orthorhombic BaCaSi (010) surface in Pnma, film thickness 10.0 Å | r²SCAN+D3(BJ)-ATM | calculated direct gap Eg,dir 0.568 eV
GaTeBr in P3m1 | r²SCAN+D4 | energy barrier for interlayer sliding 0.99 meV/Å^2
orthorhombic Ca3AgO4 in Cmmm | DFT (r2SCAN) | a-axis hole effective mass 1.6 m₀ | hole eff. mass (c direction) 2.7 m₀ | mh* along b 35 m₀
tetragonal Sr2MnPt7P3 in I-4m2 | DFT (r2SCAN) | EFG tensor eigenvalue Vzz for Sr 1.97 ×10²¹ V/m² | electric field gradient asymmetry η at the strontium nucleus 0.33 | absolute value of the nuclear quadrupole coupling constant of strontium 14.5 MHz | maximum strontium nuclear quadrupole resonance (NQR) frequency 2.40 MHz | EFG tensor eigenvalue Vzz for Mn -0.06 ×10²¹ V/m² | electric field gradient asymmetry η at the manganese nucleus 0.00
tetragonal Zn2AuAl in P4/mmm, with the lattice vectors of Ag2AuAl | DFT (PBEsol) | ⟨dNN⟩ 2.809 Å | average distance from the Zn site to its 12 nearest neighbors 2.849 Å
gamma-Si3N4 | r²SCAN+rVV10 | volume per atom 8.2 A^3/atom; vs measured: Si3N4 (P63/m): volume = 10.40 Å³/atom (295 K, diffraction)
hexagonal BaAg2Al3 in P6/mmm, neutral V_{Ba} center, in the barium-rich limit | DFT (r2SCAN) | defect formation energy 2.86 eV
YFe2Ge2 in I4/mmm | DFT (r2SCAN) | Drude plasma energy ħΩ_p 3.91 eV | root-mean-square Fermi velocity 5.64 ×10⁵ m/s | resistivity–mean free path product (ρλ) 20.1 ×10⁻¹⁶ Ω m² | minimum plasma frequency 3.70 eV | largest principal value of ωp 4.28 eV | resistivity–mean free path product along the best axis 19.1 ×10⁻¹⁶ Ω m²